Simulation summary

Q: What does PBEsol+DMFT give for ZrRuCoSi2 (I-4m2)?
A: The electronic specific-heat coefficient γ is 5.690 mJ/(mol K²).

Q: What does r2SCAN give for hexagonal Co3GaGe2 (P6/mmm, #191)?
A: The energy above the ground-state hull is 10 meV per atom, the cohesive energy E_c is 4.25 eV/atom, the electronic DOS g(E_F) is 0.34 per eV per atom, the γ_bare is 4.86 mJ/(mol K²) and the mass density is 7.90 g/cc.

Task: estimate the r2SCAN result for orthorhombic Ba4NiZn3 (Pmm2, #25).
Answer: energy above the ground-state hull 74 meV per atom, cohesive energy E_c 2.25 eV/atom, electronic DOS g(E_F) 0.81 per eV per atom, γ_bare 15.28 mJ/(mol K²) and mass density 4.70 g/cc

Task: estimate the r2SCAN+rVV10 result for orthorhombic In2Te (Cmcm, #63).
Answer: energy above the ground-state hull 41 meV per atom, cohesive energy E_c 2.85 eV/atom, electronic DOS g(E_F) 0.29 per eV per atom, γ_bare 2.07 mJ/(mol K²), mass density 6.62 g/cc and ΔH_f (incl. SOC) -0.248 eV/atom
As measured, In2Te (orthorhombic, Pnnm) has a formation enthalpy of -79.9 kJ/mol, or -0.276 eV/atom (298 K). As measured, In2Te (phase not stated) has a density of 6.47 g/cm³.

Task: estimate the PBEsol+DMFT result for 1T-NbS2 (under uniaxial strain of -1.5% in the [0001] direction).
Answer: electronic specific-heat coefficient γ 5.259 mJ/(mol K²)
In experiments on NbS2 (P63/mmc), the Sommerfeld coefficient is 18.39 mJ/(mol K²) (below 10 K, from the heat capacity, on a polycrystal).

Task: estimate the r2SCAN result for hexagonal WCoP2 (P6_3/mmc, #194).
Answer: C_p(300 K) 88.0 J/(mol K), gravimetric heat capacity (T = 300 K) 0.289 kJ/(kg K) and electronic heat capacity 1.2 J/(mol K)

Q: What does r2SCAN give for triclinic Pd5Cu2Ag2 (P-1, #2)?
A: The energy above the ground-state hull is 44 meV per atom, the cohesive energy E_c is 3.83 eV/atom, the electronic DOS g(E_F) is 0.60 per eV per atom, the γ_bare is 12.78 mJ/(mol K²) and the mass density is 10.96 g/cc.

Task: estimate the r2SCAN result for monoclinic Pd5Pt2Au (C2/m, #12).
Answer: energy above the ground-state hull 81 meV per atom, cohesive energy E_c 4.38 eV/atom, electronic DOS g(E_F) 1.42 per eV per atom, γ_bare 26.88 mJ/(mol K²), mass density 15.02 g/cc and ΔH_f (incl. SOC) 0.023 eV/atom

Task: estimate the r2SCAN+rVV10 result for a-Zr0.57Mg0.29La0.14O0.656N0.656 (remark: a learned potential made the glass).
Answer: vibrational entropy at 300 K 2.37 k_B per atom and ZPE 66.1 meV per atom

Q: What does r2SCAN give for TiNb12Al3 (Pmmm)?
A: The energy above the ground-state hull is 16 meV per atom, the cohesive energy E_c is 5.98 eV/atom, the electronic DOS g(E_F) is 1.17 per eV per atom, the γ_bare is 44.0 mJ/(mol K²) and the mass density is 7.36 g/cc.

Q: What does PBEsol+DMFT give for Zr6CrAs2 (P-62m) (at 5 GPa)?
A: The electronic specific-heat coefficient γ is 18.540 mJ/(mol K²).

Task: estimate the r2SCAN result for β-PdCu.
Answer: α_V/3 (300 K) 12.95 ×10⁻⁶ K⁻¹, mode-averaged Grüneisen parameter at T = 300 K 2.247, C_p(300 K) 49.50 J/(mol K) and entropy at 298.15 K 70.48 J/(mol K)

Task: estimate the r2SCAN result for V5MoRu2 (I4/mmm).
Answer: energy above the ground-state hull 5 meV per atom, cohesive energy E_c 5.52 eV/atom, electronic DOS g(E_F) 0.68 per eV per atom, γ_bare 12.72 mJ/(mol K²) and mass density 8.52 g/cc

Q: What does r2SCAN give for La4Mg3Co (P4/mmm)?
A: The energy above the ground-state hull is 41 meV per atom, the cohesive energy E_c is 3.27 eV/atom, the electronic DOS g(E_F) is 0.76 per eV per atom, the γ_bare is 14.24 mJ/(mol K²) and the mass density is 4.85 g/cc.

Task: estimate the r2SCAN result for tetragonal LaMnRhSi2 (I-4m2, #119).
Answer: energy above the ground-state hull 0.0 meV per atom, cohesive energy E_c 5.27 eV/atom, electronic DOS g(E_F) 0.41 per eV per atom, γ_bare 4.85 mJ/(mol K²) and mass density 6.59 g/cc

Task: estimate the PBEsol, harmonic result for orthorhombic BaMgTe2 (Pnma, #62) (element: Te).
Answer: ω_upper/ω_lower for the first phonon band gap (PBEsol, 1 if none) 1.13, harmonic ZPVE at the GGA-PBEsol level 20.1 meV per atom, vibrational entropy at 298 K (PBEsol) 181.6 J/(mol K), average Te vibrational frequency (PBEsol) 85 cm⁻¹, mean force constant of Te (PBEsol) 65 N/m and one-dimensional root mean square displacement of tellurium atoms at 0 K (PBEsol) 0.0432 angstrom

Q: What does r2SCAN, quasi-harmonic to first order, at constant pressure, with the electrons' part, if any give for Pr3Tm (Pm-3m)?
A: The r2SCAN isobaric heat capacity at 300 K is 102.8 J/(mol K).

Q: What does r2SCAN give for rhombohedral Li3Pt2Ge2 (R-3m, #166)?
A: The energy above the ground-state hull is 0.0 meV per atom, the cohesive energy E_c is 4.08 eV/atom, the electronic DOS g(E_F) is 0.30 per eV per atom, the γ_bare is 4.97 mJ/(mol K²), the mass density is 8.84 g/cc and the ΔH_f (incl. SOC) is -0.650 eV/atom.

Task: estimate the r2SCAN+rVV10 result for BiPd2F8 (C2/m).
Answer: energy above the ground-state hull 118 meV per atom, cohesive energy E_c 3.47 eV/atom, electronic DOS g(E_F) 0.10 per eV per atom, γ_bare 2.8 mJ/(mol K²), mass density 6.01 g/cc and ΔH_f (incl. SOC) -1.739 eV/atom

Task: estimate the r2SCAN result for Pd8Cu2Si (C2/m).
Answer: energy above the ground-state hull 58 meV per atom, cohesive energy E_c 4.33 eV/atom, electronic DOS g(E_F) 0.50 per eV per atom, γ_bare 12.9 mJ/(mol K²) and mass density 10.52 g/cc

Task: estimate the r2SCAN result for orthorhombic LaPtZn2Al (Imm2, #44).
Answer: energy above the ground-state hull 58 meV per atom, cohesive energy E_c 3.96 eV/atom, electronic DOS g(E_F) 0.59 per eV per atom, γ_bare 6.90 mJ/(mol K²), mass density 8.32 g/cc and ΔH_f (incl. SOC) -0.725 eV/atom

Task: estimate the r2SCAN+rVV10 result for amorphous Si50Al25P25 oxide (remark: a learned potential made the glass).
Answer: vibrational entropy at 300 K 1.72 k_B per atom and ZPE 103 meV per atom

Q: What does r2SCAN give for tetragonal TiNbNi2 (P4/mmm, #123)?
A: The energy above the ground-state hull is 90 meV per atom, the cohesive energy E_c is 5.35 eV/atom, the electronic DOS g(E_F) is 0.81 per eV per atom, the γ_bare is 7.68 mJ/(mol K²) and the mass density is 7.80 g/cc.

Q: What does r2SCAN give for tetragonal Hf2MnSi2 (P4/mbm, #127)?
A: The energy above the ground-state hull is 53 meV per atom, the cohesive energy E_c is 5.78 eV/atom, the electronic DOS g(E_F) is 0.42 per eV per atom, the γ_bare is 4.95 mJ/(mol K²), the mass density is 9.51 g/cc and the ΔH_f (incl. SOC) is -0.726 eV/atom.